Calculated properties

CdGaSbS4 (I-4, tetragonal) was studied in a fit to the RPA's screening (on r2SCAN's bands), where its range-separation parameter equals 1.22 Å⁻¹.

Within WC, L12 ScAl3 (Pm-3m, cubic) is found to have a D(E) averaged from about 0.2 eV below to about 0.2 eV above E_F of 0.314 states/eV per atom and a mean magnitude of the group velocity on the Fermi surface of 7.565 10⁵ m/s.

Within DFT (r2SCAN), Ag2SnAs2O6 (P-3m1) is found to have a ρ_calc of 6.30 g cm⁻³ and a cohesive energy of the solid of 3.99 eV atom⁻¹.

Within DFT (r2SCAN), LiPdF3 (R3c) is found to have a largest local moment of 1.35 μ_B, a spontaneous magnetization of 0.00 T and a FM stabilisation energy against the most favourable competing order of -67 meV per magnetic atom.

Experimentally, MgSe (Fm-3m) has a bulk modulus of 62.8 GPa (powder, energy-dispersive X-ray diffraction under pressure). B4 MgSe was studied in DFT (PBE), where its incompressibility equals 45 GPa.

Experimentally, unstrained ZrMo2 (Laves, Fd-3m) has a band gap of 0 eV (a metal, no gap). C15 ZrMo2 (Fd-3m, cubic) (biaxially strained by +1.2% in the (001) plane) was studied in DFT (PBE), where its calculated bandgap equals 0.00 eV.

WMoCSi (Pmm2, orthorhombic) was studied in DFT (PBE) (remark: doubtful: it includes the strain energy of another functional's geometry), where its formation energy per atom equals 0.02 eV atom⁻¹.

Within r2SCAN+rVV10, Bi2Cd2Zr3S11 (P-3m1) is found to have a ρ_calc of 5.05 g cm⁻³, an energy relative to competing phases of 42 meV/atom and a cohesive energy of the solid of 4.46 eV atom⁻¹.

ordered Mg0.5Cd0.5Te (P3m1, trigonal) was studied in DFT (PBEsol), where its wavenumber of the lowest-lying optical phonon at the Brillouin zone centre (negative if imaginary) equals 31.38 cm^-1, its lattice thermal conductivity (κ_xx + κ_yy + κ_zz)/3 at 300 K equals 4.593 W/mK, its lattice contribution to the thermal conductivity normal to the c axis at 300 K equals 4.720 W/mK, its lattice thermal conductivity parallel to c (300 K) equals 4.339 W/mK and its Tr(κ_L)/3 at 300 K with zero isotopic mass variance equals 4.677 W/mK.

TiAgAl2 (P4/mmm, tetragonal) was studied in DFT (r2SCAN), where its wavenumber of the lowest-lying optical phonon at the Brillouin zone centre (negative if imaginary) equals 150.2 cm^-1.

Within r2SCAN+rVV10, TlAg5CdSe4 (Cm) is found to have a mean atomic volume of 23.0 Å3/atom.

NaZnSb (P4/nmm, tetragonal) (at a pressure of 3 GPa) was studied in DFT (PBEsol), where its out-of-plane (c-axis) ρλ product equals 402.4 10⁻¹⁶ Ω m².

TiTaGe2 (R-3m) was studied in DFT (PBE), where its wavenumber of the lowest-lying optical phonon at the Brillouin zone centre (negative if imaginary) equals 134.4 cm^-1.

HfTaIn5Te (P4/nmm, tetragonal) was studied in a learned potential, which relaxed it where DFT didn't, where its MLIP-relaxed volume equals 24.45 Å3/atom, its E_form (relaxed and evaluated with an ML potential) equals -0.171 eV atom⁻¹ and its energy above hull after MLIP-only relaxation equals 72 meV/atom.

NiAl (P-6m2, hexagonal) was studied in DFT (PBE), where its wavenumber of the lowest-lying optical phonon at the Brillouin zone centre (negative if imaginary) equals 214.6 cm^-1.

Within r2SCAN+rVV10, CsOH·4H2O (Amm2, orthorhombic) is found to have a formation energy per atom of -1.16 eV atom⁻¹.

Within hybrid DFT (HSE06), TlCl3 (C2/m, monoclinic) is found to have a calculated bandgap of 3.31 eV.

ThZnSbN (P4/nmm) was studied in DFT (r2SCAN), where its total magnetic moment per atom equals 0.00 μB per atom.

TlFe2S3 (P21/m, monoclinic) was studied in DFT (r2SCAN), where its total magnetic moment per atom equals 0.00 μB per atom.

Within DFT (r2SCAN), NiWN2 (P63/mmc, hexagonal) is found to have a largest local moment of 1.37 μ_B, a spontaneous magnetization of 0.00 T, a spin polarization ratio at the Fermi energy (absolute value) of 0.0 % and a FM stabilisation energy against the most favourable competing order of -93 meV per magnetic atom.

InBP2 (R3m, rhombohedral) was studied in DFT (LDA), where its mean atomic volume equals 17.6 Å3/atom.

ScAuSi (P-6m2, hexagonal) was studied in r2SCAN+rVV10, where its ρ_calc equals 8.54 g cm⁻³, its cohesive energy of the solid equals 5.09 eV atom⁻¹ and its density of states at the Fermi level equals 0.12 per eV per atom.

Within DFT (PBE), KNaPt2Te4 (Cm) is found to have a ρ_calc of 6.64 g cm⁻³, an energy relative to competing phases of 79 meV/atom and a cohesive energy of the solid of 3.40 eV atom⁻¹.

Within DFT (r2SCAN), KScPdSn (F-43m, cubic) is found to have a ρ_calc of 6.06 g cm⁻³, an energy relative to competing phases of 476 meV/atom and a cohesive energy of the solid of 3.24 eV atom⁻¹.

Na2LiRh3O6 (C2/m, monoclinic) was studied in rSCAN (remark: doubtful: it includes the strain energy of another functional's geometry), where its formation energy per atom equals -1.40 eV atom⁻¹.

As measured, unstrained MgB2 (P6/mmm) has an electron–phonon coupling constant of 0.9 (by McMillan's formula, from measured Tc and average phonon energy, mu* = 0.1 assumed). Within DFT (PBEsol), hexagonal MgB2 (biaxially strained by -0.8% in the (11-20) plane) is found to have a wavenumber of the lowest-lying optical phonon at the Brillouin zone centre (negative if imaginary) of 348.5 cm^-1, a dimensionless electron–phonon coupling λ_el-ph of 0.578 and an electron mean free path at 300 K of 20.64 nm.

GaSb:Cd ([Cd] = 10^18.93 cm⁻³, growth temperature 700 °C, anion share 0.5) was studied in VASP (PBEsol with hybrid band edges), where its log10 p (cm^-3) equals 18.98, its acceptor ionization energy E_A equals 0.0118 eV, its log10 concentration at the solubility limit (at./cm³) equals 19.82 and its dopant chemical potential relative to saturation equals -0.363 eV.

Experiment gives ZnTe (P63mc) a band gap of 2.3 eV (nanostructure, micro-photoluminescence of single nanowires at room temperature). Within HSE06@PBE, wurtzite ZnTe (P63mc) (-3.6% biaxial strain in the (0001) plane) is found to have a calculated minimum direct band gap of 2.181 eV.

Within MACE-MPA-0 (machine-learned potential), Zr2TaSbN4 (P-6m2, hexagonal) is found to have a formation energy per atom of -0.85 eV atom⁻¹.

Cu3CoO6 (R3, rhombohedral) was studied in r2SCAN+U, where its total magnetic moment per atom equals 0.20 μB per atom.

Within DFT (PBE), H3BOF4 (Cc) is found to have a calculated smallest direct band-gap energy E_g,dir of 7.39 eV.

When KInTe2 (I4/mcm) is measured, the volume is 33.53 Å³/atom (diffraction). KInTe2 (I4/mcm, tetragonal) was studied in the RPA on the volume (on PBEsol's orbitals), where its V_RPA equals 33.74 Å3/atom.